| compound | space group | system | lab value | theory | remark | result |
|---|---|---|---|---|---|---|
| B1 zirconium nitride | - | -2.25% biaxial strain in the (001) plane | unstrained ZrN (Fm-3m): volume = 11.99 Å³/atom (diffraction) | WC | - | volume 11.5 Å³ per atom |
| trigonal GaCCl | P-3m1, trigonal | nanosheet, 1 layer | - | rev-vdW-DF2 | - | cleavage energy 0.26 J/m² |
| zinc-blende CuCl | F-43m | - | formation enthalpy = -31.4 kcal/mol (298 K) | r2SCAN meta-GGA | doubtful: it includes the strain energy of another functional's geometry | formation energy -0.54 eV per atom |
| Ni3Si(BO3)2(CO3)2 | R-3 | - | - | r2SCAN meta-GGA | - | density 4.33 g/cm³; energy above competing phases 31 meV/atom; cohesive energy 5.90 eV/atom |
| β-CsBiS2 | - | - | - | r2SCAN+rVV10 | - | volume 33.3 Å³ per atom |
| hexagonal Li3OsIr2 | P63/mmc, hexagonal | - | - | r2SCAN meta-GGA | - | density 12.32 g/cm³; cohesive energy 4.63 eV/atom; states at Fermi level 0.51 per eV per atom |
| monoclinic Ba2BiCoO6 | C2, monoclinic | - | - | r2SCAN+U | - | net magnetic moment 0.00 μB per atom |
| Hf2TiC3 | Immm | - | - | WC | - | density of states within about 0.2 eV of the Fermi level 0.148 states/eV per atom |